Simulation summary

With rev-vdW-DF2, we obtain for O'3-NaNiO2 (C2/m) a bulk modulus B_0 of 118 GPa. In experiments on it, the bulk modulus is 119.6 GPa (monoclinic Jahn-Teller distorted layered, 290 K, high-pressure neutron powder diffraction). Calculations on Ti3AlO (Cmcm) with r2SCAN yield a bulk modulus B_0 of 155 GPa. Calculations on beta-PtAl with r2SCAN yield a bulk modulus B_0 of 205 GPa. Calculations on BaCaPd2Al4 (Amm2) with r2SCAN yield a bulk modulus B_0 of 55 GPa. With PBEsol, we obtain for BaCu4As2 (Cmmm) a bulk modulus B_0 of 72 GPa. Calculations on BiNiO4 (I41md) with r2SCAN+U yield a bulk modulus B_0 of 146 GPa. With r2SCAN, we obtain for Ca3UN4 (I4/mmm) a bulk modulus B_0 of 125 GPa. With r2SCAN, we obtain for LuOsB2 (Pnma) a bulk modulus B_0 of 230 GPa. Calculations on Ag5Cu (Pmmm) with PBEsol yield a bulk modulus B_0 of 124 GPa. Calculations on L12 Zr3Al with OFR2 yield a bulk modulus B_0 of 104 GPa. Calculations on Fe3Ni13 (P-6m2) with r2SCAN yield a bulk modulus B_0 of 211 GPa. Calculations on Ag2AsS2 (Pc) with r2SCAN+rVV10 yield a bulk modulus B_0 of 49 GPa. With r2SCAN, we obtain for Sc4AlGe7 (I-4m2) a bulk modulus B_0 of 86 GPa. Calculations on LuPtIn (P-62m) with r2SCAN yield a bulk modulus B_0 of 116 GPa. Calculations on KYSSe (R3m) with MACE-MPA-0 (machine-learned potential) yield a bulk modulus B_0 of 36 GPa. With r2SCAN, we obtain for zircon-type ScVO4 (I4_1/amd) a bulk modulus B_0 of 165 GPa. Experimentally, it has a bulk modulus of 178 GPa (zircon, 300 K, high-pressure powder XRD). With PET-MAD-S 1.6+D3(BJ) (machine-learned potential), we obtain for RbAgC2 (P4/mmm) a bulk modulus B_0 of 32 GPa. With r2SCAN, we obtain for HfTi3C2Sb2 (P3m1) a bulk modulus B_0 of 147 GPa. With r2SCAN, we obtain for HfAuIn (F-43m) a bulk modulus B_0 of 125 GPa. Calculations on La6Mg23Sb (Fm-3m) with r2SCAN yield a bulk modulus B_0 of 40 GPa. Calculations on CaNi2Al9 (P6/mmm) with r2SCAN yield a bulk modulus B_0 of 89 GPa. Calculations on FeIr2 (Cmcm) with r2SCAN yield a bulk modulus B_0 of 281 GPa. Calculations on GGG (Gd3Ga5O12) with r2SCAN yield a bulk modulus B_0 of 173 GPa. Experiment gives it a bulk modulus of 168 GPa (garnet, single crystal, from measured elastic constants, Brillouin scattering). Calculations on CuAuSn (I4/mmm) with r2SCAN yield a bulk modulus B_0 of 104 GPa. With r2SCAN, we obtain for tavorite LiMg(SO4)F a bulk modulus B_0 of 64 GPa. Calculations on MoFe31Pd32 (I4/mmm) with r2SCAN yield a bulk modulus B_0 of 179 GPa. With PET-OMat-S (machine-learned potential), we obtain for MoV (Pm-3m) a bulk modulus B_0 of 218 GPa. Calculations on Li2O2 (C2/m) with r2SCAN yield a bulk modulus B_0 of 73 GPa. In experiments on Li2O2 (P63/mmc), the bulk modulus is 94.77 GPa (powder, synchrotron XRD in a diamond anvil cell to 57 GPa). Calculations on Ti3CrAl2 (Cmmm) with r2SCAN yield a bulk modulus B_0 of 139 GPa. Calculations on ScTiN2 (P4/mmm) with r2SCAN yield a bulk modulus B_0 of 251 GPa. With r2SCAN, we obtain for FePd2Pt9 (P4/mmm) a bulk modulus B_0 of 248 GPa. Calculations on ordered Hf0.25Zr0.75Cl2 (R3m) with PET-OMat-S+D3(BJ) (machine-learned potential) yield a bulk modulus B_0 of 42 GPa.